{"formula": "NbPdPt", "sg": "Imm2", "xc": "PBEsol, quasi-harmonic to first order, at constant pressure, with the electrons' part, if any", "heat capacity at constant pressure at 300 K by PBEsol [J/(mol K)]": 74.1}
{"formula": "RbMnO₂", "sg": "Cmcm", "xc": "a learned potential, harmonic, at constant volume, on a structure that the potential relaxed and DFT didn't", "harmonic heat capacity at 298 K by a learned potential [J/(mol K)]": 80.8}
{"formula": "rock-salt PbSe", "sg": "Fm3̄m", "xc": "PBEsol", "mean linear thermal expansion coefficient at 300 K [10⁻⁶/K]": 18.26, "mean Grüneisen parameter at 300 K": 2.056, "heat capacity at constant pressure at 300 K [J/(mol K)]": 50.78, "entropy at 298.15 K [J/(mol K)]": 100.50, "experiment": "linear thermal expansion coefficient 19.4 10⁻⁶/K (295 K), Grüneisen parameter 1.65 (NaCl type), heat capacity 50.2 J/(mol K) (298.15 K, evaluated compilation), standard entropy 102.5 J/(mol K) (298.15 K, evaluated compilation)"}
{"formula": "MgCd₂Te₃", "sg": "P3m1", "xc": "PBEsol", "lowest optical phonon at the zone centre (negative if imaginary) [cm⁻¹]": 26.08, "mean linear thermal expansion coefficient at 300 K [10⁻⁶/K]": 4.385, "mean Grüneisen parameter at 300 K": 0.443, "heat capacity at constant pressure at 300 K [J/(mol K)]": 144.60, "entropy at 298.15 K [J/(mol K)]": 268.26}
{"formula": "KNaNiF₆", "sg": "F4̄3m", "case": "temperature: 300", "xc": "self-consistent phonons (a learned potential corrected by r2SCAN+U, on DFT's structure as the potential relaxed it when warm)", "vibrational entropy at 300 K by SCPH in a potential corrected to r2SCAN+U [J/(mol K)]": 243.0, "temperature from which it is stable by SCPH in a potential corrected to r2SCAN+U [K]": 120}
{"formula": "TiNbH₄", "sg": "P4/mmm", "xc": "PBEsol", "mean linear thermal expansion coefficient at 300 K [10⁻⁶/K]": 4.529, "mean Grüneisen parameter at 300 K": 1.088, "heat capacity at constant pressure at 300 K [J/(mol K)]": 56.574, "entropy at 298.15 K [J/(mol K)]": 61.14}
{"formula": "CuAu-ordered InGaP₂", "sg": "P4̄m2", "xc": "PBEsol", "lowest optical phonon at the zone centre (negative if imaginary) [cm⁻¹]": 78.23, "mean linear thermal expansion coefficient at 300 K [10⁻⁶/K]": 4.742, "mean Grüneisen parameter at 300 K": 0.648, "heat capacity at constant pressure at 300 K [J/(mol K)]": 89.36, "entropy at 298.15 K [J/(mol K)]": 118.04}
{"formula": "NaAg₂SbCl₆", "sg": "R3̄", "case": "temperature: 300", "xc": "PET-OMAD, anharmonic (SCPH), at 300 K (on a structure that the potential relaxed and DFT didn't)", "volume at 300 K by SCPH in a learned potential [Å³ per atom]": 26.58, "vibrational entropy at 300 K by SCPH in a learned potential [J/(mol K)]": 444}
{"formula": "rock-salt NaCl", "sg": "Fm3̄m", "xc": "PET-OMAD-S (machine-learned potential)", "mean linear thermal expansion coefficient at 300 K [10⁻⁶/K]": 36.87, "mean Grüneisen parameter at 300 K": 1.542, "heat capacity at constant pressure at 300 K [J/(mol K)]": 50.32, "entropy at 298.15 K [J/(mol K)]": 72.28, "experiment": "linear thermal expansion coefficient 40 10⁻⁶/K (halite, 273 to 373 K), Grüneisen parameter 1.63 (derived from expansion, compressibility and heat capacity), heat capacity 49.8 J/(mol K) (cubic, single crystal), standard entropy 72.14 J/(mol K) (halite, 298.15 K)"}
{"formula": "scheelite-type BaMoO₄", "xc": "PBEsol", "mean linear thermal expansion coefficient at 300 K [10⁻⁶/K]": 12.44, "mean Grüneisen parameter at 300 K": 1.194, "heat capacity at constant pressure at 300 K [J/(mol K)]": 118.20, "entropy at 298.15 K [J/(mol K)]": 151.02, "experiment": "linear thermal expansion coefficient 8.53 10⁻⁶/K (powder, 298 to 1273 K, high-temperature X-ray diffraction), heat capacity 114.7 J/(mol K) (298 K), standard entropy 33 cal/(mol K) (298 K)"}
{"formula": "Ba₂Y₅Mg₆", "sg": "I4/mmm", "case": "element: Ba", "xc": "PBEsol, harmonic", "ratio of the lowest phonon gap's upper edge to its lower (1 if there is no gap) by PBEsol": 1.13, "zero-point energy by PBEsol [meV per atom]": 24.7, "vibrational entropy at 298 K by PBEsol [J/(mol K)]": 523, "mean frequency of Ba's vibrations by PBEsol [cm⁻¹]": 58, "mean force constant of Ba by PBEsol [N/m]": 32}
{"formula": "KCo₂Se₂", "sg": "I4/mmm", "case": "double counting: fixed, kelvin: 600", "xc": "PBEsol+DMFT at 600 K with a fixed double counting", "electronic heat capacity coefficient by DMFT [mJ/(mol K²)]": 83.0}